Simulation summary

wurtzite BeSe was studied in r2SCAN meta-GGA, where its low-frequency dielectric constant equals 7.4.

Within r2SCAN+D3(BJ), Cs3ReO4 [I-42m, tetragonal] is found to have a low-frequency dielectric constant of 8.9.

Within r2SCAN and r2SCAN+rVV10, BaLaAuSe3 [Cmcm, orthorhombic] is found to have a low-frequency dielectric constant of 16.4.

ordered Cs0.5K0.5AsO2 [C2, monoclinic] was studied in GGA-PBEsol, where its low-frequency dielectric constant equals 27.6.

Within r2SCAN+D4, ThOHI [R-3m, rhombohedral] is found to have a low-frequency dielectric constant of 11.1.

Mg3CdO4 [P3m1] was studied in GGA-PBEsol (remark: doubtful), where its low-frequency dielectric constant equals 7.1.

Within r2SCAN and r2SCAN+rVV10, CsLaS2 [R-3m, rhombohedral] is found to have a low-frequency dielectric constant of 11.9.

Y3AlS6 [Cmc2_1, orthorhombic] was studied in r2SCAN meta-GGA, where its low-frequency dielectric constant equals 12.4.

Within GGA-PBEsol, Sc4In3N7 [R3m] is found to have a low-frequency dielectric constant of 44.1.

When YVO4 (I41/amd) is measured, the static permittivity is 11.03 (polycrystal, microwave TE01δ resonator). Within r2SCAN meta-GGA, scheelite-type YVO4 is found to have a low-frequency dielectric constant of 15.6.

Within GGA-PBEsol, HfPt2O6 [P-31m, trigonal] is found to have a low-frequency dielectric constant of 16.6.

Within r2SCAN meta-GGA, Zn2Pd3O8 [C2/m] is found to have a low-frequency dielectric constant of 13.1.

ZnInAlSe3Te [P1] was studied in r2SCAN meta-GGA, where its low-frequency dielectric constant equals 9.8.

NaAlTe2 [P-3m1, trigonal] was studied in GGA-PBEsol (remark: doubtful), where its low-frequency dielectric constant equals 16.1.

Within r2SCAN and r2SCAN+rVV10, cubic Cs3Sb [Fm-3m] is found to have a low-frequency dielectric constant of 16.1.

Within GGA-PBEsol, Sc2PbHfO6 [R3, rhombohedral] (keeping the Sc2PbTiO6 lattice) is found to have a low-frequency dielectric constant of 22.7.

Measurements on Ti0.5Si0.5O2 (alloy) find a static permittivity of 23 (sol-gel film calcined at 600 C, 0.5 kHz to 13 MHz, approximate). Within r2SCAN meta-GGA, TiSiO4 [I41/a] is found to have a low-frequency dielectric constant of 21.2.

Within GGA-PBEsol, RbYRuH6 [F-43m, cubic] (keeping the KYRuH6 lattice) is found to have a low-frequency dielectric constant of 20.8.

Within DFT-LDA, Ba2AlTaO6 [Fm-3m, cubic] (at a pressure of 4 GPa) is found to have a low-frequency dielectric constant of 20.1.

ordered Ga0.8Al0.2Sb [R3m, rhombohedral] was studied in r2SCAN and r2SCAN+rVV10, where its low-frequency dielectric constant equals 15.2.

Within r2SCAN meta-GGA, LaBiO4 [I4_1/a, tetragonal] is found to have a low-frequency dielectric constant of 35.9.

MgCrO3 [P-1, triclinic] was studied in r2SCAN+U and HSE06, where its low-frequency dielectric constant equals 15.3.

Within r2SCAN and HSE06, AgSO4·H2O [P-1, triclinic] is found to have a low-frequency dielectric constant of 7.1.

Within r2SCAN meta-GGA, CsAgF2 [R-3m, rhombohedral] (keeping the RbAgF2 lattice) is found to have a low-frequency dielectric constant of 3.8.

Within r2SCAN+D3(BJ)-ATM, KHI2 [I4/mcm, tetragonal] is found to have a low-frequency dielectric constant of 9.2.

ScAl4Sb4P [I-4, tetragonal] was studied in r2SCAN meta-GGA, where its low-frequency dielectric constant equals 12.1.

HfSiSe4 [I41/amd] was studied in r2SCAN meta-GGA, where its low-frequency dielectric constant equals 16.7.

As measured, Ca3Al2Si3O12 (Ia-3d) has a static permittivity of 8.53 (grossular, 298 K). grossular (Ca3Al2Si3O12) was studied in PBE+D3, where its low-frequency dielectric constant equals 9.1.

Within r2SCAN and r2SCAN+rVV10, C4H10CaN2O5 [P-1] is found to have a low-frequency dielectric constant of 4.9.

Within r2SCAN and r2SCAN+rVV10, TiOF2 [C222_1, orthorhombic] is found to have a low-frequency dielectric constant of 22.8.

CaMg5P4 [P-3m1, trigonal] was studied in GGA-PBEsol, where its low-frequency dielectric constant equals 18.0.

ZnN6 [C2, monoclinic] (under uniaxial strain of +3% in the [100] direction) was studied in GGA-PBEsol, where its low-frequency dielectric constant equals 5.1.